DFT results

## TiV2O7 (Pa-3)
HSE06 results
calculated band gap: 3.5 eV

## Sr2Sn (Fm-3m), at 4 GPa
HSE06 results
calculated band gap: 0.8 eV

## Ag2CuO(SeO3) (P-1, #2)
r2SCAN+rVV10 results
calculated band gap: 0.0 eV

## Hf2TiPd4As4 (Pm)
HSE06 results
calculated band gap: 0.0 eV

## RbBaNiIrO6 (R-3m, #166)
HSE06 results
calculated band gap: 1.9 eV

## InHf2(PO4)3 (R-3c)
HSE06 results
calculated band gap: 5.6 eV

## RbK2GdCr2O8 (C2, #5)
r2SCAN+U results
calculated band gap: 0.6 eV

## Cs2K2Cd4As3P (Cm, #8)
HSE06 results
calculated band gap: 0.6 eV

## K3NbO(HF2)F5 (C2/c, #15)
HSE06 results
calculated band gap: 6.3 eV

## GaBiCl6 (P312)
rVV10 results
calculated band gap: 2.8 eV

## La3NbO4S3 (Pna2_1, #33)
HSE06 results
calculated band gap: 3.6 eV

## MgZnSiO4 (Cm)
HSE06 results
calculated band gap: 4.5 eV

## Pd3GaSn2 (Cmcm, #63)
r2SCAN results
calculated band gap: 0.0 eV

## Sn2S2SeTe (P3m1, #156), uniaxially strained by +1% along [1-100], zero transverse strain
r2SCAN+rVV10 results
calculated band gap: 0.0 eV

## NaLaIn2Cl6 (R3, #146)
r2SCAN+rVV10 results
calculated band gap: 3.8 eV

## delafossite CuRhO2 (R-3m)
r2SCAN results
calculated band gap: 1.0 eV
measured: optical gap 1.9 eV (roughly, at an unstated temperature, by diffuse reflectance, on a powder)

## CuAl2PN4 (Pmn2_1, #31)
r2SCAN results
calculated band gap: 2.6 eV

## MgCr2Se4 (Fd-3m, #227)
r2SCAN results
calculated band gap: 1.2 eV

## Li3Ga5N6 (Cm, #8)
HSE06 results
calculated band gap: 2.8 eV

## MgVGe (P4/nmm, #129), at 4 GPa
WC results
calculated band gap: 0.0 eV

## cubic BaFeO3, +2.4% axial strain in the [001] direction
r2SCAN results
calculated band gap: 0.0 eV

## Mo2Re3O2N8H5 (Cm, #8)
HSE06 results
calculated band gap: 0.9 eV

## tetragonal PbTiO3, +0.75% shear, axes [110] and [001]
HISS results
remark: doubtful: the differences between the cells may be largely numerical noise or rounding
calculated band gap: 3.8 eV

## Hf3N4 (C2/m, #12), ε_biax = -2.25% in the (001) plane
LDA (VWN) results
calculated band gap: 0.7 eV
measured: unstrained Hf3N4 (I-43d): band gap 2.05 eV (soft X-ray absorption and emission spectroscopy)

## zircon-type YAsO4 (I41/amd), on the r2SCAN structure
DD-r2SCANH with spin-orbit coupling results
calculated band gap: 7.8 eV

## BN (Fmm2, #42)
GFN1-xTB (tight binding) results
calculated band gap: 3.8 eV
measured: BN (h-BN, P63/mmc): band gap 5.9 eV (approximate)

## RbGdNiO3 (Cmcm, #63)
HSE06 results
calculated band gap: 3.5 eV

## CdMn2SnO6 (R3, #146)
N12-SX results
calculated band gap: 1.9 eV

## Mg2HgZnTe4 (Pmm2), on the lattice of Cd2HgZnTe4
B1WC results
calculated band gap: 1.8 eV

## ErPtF7 (P2_1/c, #14)
HSE06 results
remark: 4f levels left out
calculated band gap: 4.6 eV

## Nb3VTe6 (P6_322, #182)
HSE06 results
calculated band gap: 0.0 eV

## MAX-phase V2GeC
HSE06 results
calculated band gap: 0.0 eV
measured: band gap 0 eV (MAX phase, a metal, no gap)